Crystal, Symmetry, Case, Functional, Result, experiment
1T-TiS2, P-3m1, -, r²SCAN+rVV10, V(300 K) 19.69 Å³ per atom; mass density at 300 K 3.15 g/cm^3; static bulk modulus 32 GPa; bulk modulus (0 K) 31 GPa; bulk modulus (300 K) 27 GPa; constant-pressure heat capacity at 300 K 68.1 J/(mol K), "volume = 19.14 Å³/atom (diffraction), density = 3.24 g/cm³, bulk modulus = 45.9 GPa (by x-ray diffraction under pressure), heat capacity = 67.91 J/(mol K) (A (low-temperature solid), 298 K)"
Al₂Dy₂NiO₁₁Sr₄, C2/m, -, "r²SCAN, quasi-harmonic to first order, at constant pressure, with the electrons' part, if any", r2SCAN isobaric heat capacity at 300 K 404 J/(mol K), -
Co₂GaGe, Fm3̄m, +1.5% uniaxial strain along [111], PBEsol+DMFT, γ 26.736 mJ/(mol K²), -
Au₉BiCa₂, R3̄m, -, r2SCAN, E above hull 55 meV atom⁻¹; cohesive energy 3.49 eV atom⁻¹; electronic DOS g(EF) 0.25 per eV per atom; bare electronic specific heat coefficient γ 7.2 mJ/(mol K²); ρ 13.66 g/cm^3; formation energy per atom including spin-orbit coupling -0.388 eV atom⁻¹, -
HgSO4, Pmn21, -, r2SCAN, lattice vibrational entropy at 50 K 23.4 J/(mol K); lattice vibrational entropy at 100 K 55.2 J/(mol K); lattice vibrational entropy at 200 K 103.2 J/(mol K); lattice vibrational entropy at 298 K 140.4 J/(mol K); lattice vibrational entropy at 600 K 222.0 J/(mol K); lattice vibrational entropy at 1000 K 292.2 J/(mol K), standard entropy = 136 J/(mol K) (orthorhombic)
Cu2HgSnTeS3, Cm, -, r2SCAN, lattice vibrational entropy at 50 K 55.2 J/(mol K); lattice vibrational entropy at 100 K 127.2 J/(mol K); lattice vibrational entropy at 200 K 234.4 J/(mol K); lattice vibrational entropy at 298 K 307.2 J/(mol K); lattice vibrational entropy at 600 K 442.4 J/(mol K); lattice vibrational entropy at 1000 K 543.2 J/(mol K), -
AlCuGeS₄, I4̄, -, r2SCAN, Cv (T = 50 K) 35.7 J/(mol K); Cv (T = 100 K) 80.5 J/(mol K); Cv (T = 200 K) 131.6 J/(mol K); Cv (T = 298 K) 151.9 J/(mol K); Cv (T = 600 K) 168.7 J/(mol K); Cv (T = 1000 K) 172.2 J/(mol K), -
Ti2MnNiPt2Ga2, P-4m2, -, r2SCAN, E above hull 84 meV atom⁻¹; cohesive energy 4.96 eV atom⁻¹; electronic DOS g(EF) 0.61 per eV per atom; bare electronic specific heat coefficient γ 11.52 mJ/(mol K²); ρ 10.76 g/cm^3; formation energy per atom including spin-orbit coupling -0.668 eV atom⁻¹, -
HfNTi₂, Cmmm, -, r2SCAN, lattice vibrational entropy at 50 K 6.0 J/(mol K); lattice vibrational entropy at 100 K 23.2 J/(mol K); lattice vibrational entropy at 200 K 60.8 J/(mol K); lattice vibrational entropy at 298 K 90.8 J/(mol K); lattice vibrational entropy at 600 K 153.6 J/(mol K); lattice vibrational entropy at 1000 K 202.8 J/(mol K), -
LaAlSi, I41md, -, PET-OMAD-S (machine-learned potential), S at 298.15 K 94.80 J/(mol K), -
CaCoGeSi₂, I4mm, -, PBEsol+DMFT, γ 5.025 mJ/(mol K²), -
HoAsSe, Pnma, -, "r²SCAN, harmonic, at constant volume", CV(298 K) from r2SCAN harmonic phonons 72.0 J/(mol K), -
Au₃Pd₄Ti, I4/mmm, -, r2SCAN, E above hull 15 meV atom⁻¹; cohesive energy 4.29 eV atom⁻¹; electronic DOS g(EF) 0.52 per eV per atom; bare electronic specific heat coefficient γ 9.84 mJ/(mol K²); ρ 13.95 g/cm^3; formation energy per atom including spin-orbit coupling -0.380 eV atom⁻¹, -
CuO₄Sr₂Zn, P4/mmm, -1% biaxial strain in the (001) plane, PBEsol+DMFT, γ 5.056 mJ/(mol K²), -
GaO₄Pt, I4₁md, -, "r²SCAN, harmonic, at constant volume", CV(298 K) from r2SCAN harmonic phonons 107.4 J/(mol K), -
O₃V, C2/m, -, r²SCAN+rVV10, lattice vibrational entropy at 50 K 9.2 J/(mol K); lattice vibrational entropy at 100 K 26.4 J/(mol K); lattice vibrational entropy at 200 K 58.8 J/(mol K); lattice vibrational entropy at 298 K 84.8 J/(mol K); lattice vibrational entropy at 600 K 142.0 J/(mol K); lattice vibrational entropy at 1000 K 189.2 J/(mol K), -
Fe2Te3S, Pm, -, r2SCAN, E above hull 127 meV atom⁻¹; cohesive energy 3.28 eV atom⁻¹; electronic DOS g(EF) 0.59 per eV per atom; bare electronic specific heat coefficient γ 8.40 mJ/(mol K²); ρ 6.23 g/cm^3; formation energy per atom including spin-orbit coupling -0.101 eV atom⁻¹, -
AuTa2F12, P-1, -, r²SCAN+rVV10, lattice vibrational entropy at 50 K 64 J/(mol K); lattice vibrational entropy at 100 K 158 J/(mol K); lattice vibrational entropy at 200 K 312 J/(mol K); lattice vibrational entropy at 298 K 426 J/(mol K); lattice vibrational entropy at 600 K 660 J/(mol K); lattice vibrational entropy at 1000 K 844 J/(mol K), -
B₂HfRu₂, I4/mmm, at 12 GPa, PBEsol+DMFT, γ 6.410 mJ/(mol K²), -
NbRu5Ga4, P4/mmm, -, r2SCAN, E above hull 68 meV atom⁻¹; cohesive energy 5.31 eV atom⁻¹; electronic DOS g(EF) 0.57 per eV per atom; bare electronic specific heat coefficient γ 13.3 mJ/(mol K²); ρ 10.4 g/cm^3, -
Ge₂Ta₃Ti₃, R32, 1 + 1 superlattice, PBEsol+DMFT, γ 27.120 mJ/(mol K²), -
Ba₁₂Ga₅In, C2/m, -, r2SCAN, E above hull 39 meV atom⁻¹; cohesive energy 2.60 eV atom⁻¹; electronic DOS g(EF) 0.74 per eV per atom; bare electronic specific heat coefficient γ 31.3 mJ/(mol K²); ρ 4.41 g/cm^3, -
MgTiZn, P4/nmm, -, PBEsol+DMFT, γ 5.481 mJ/(mol K²), -
CoPt3Se8, R-3m, "sheet, 2 layers", PBEsol+DMFT, γ 10.88 mJ/(mol K²), -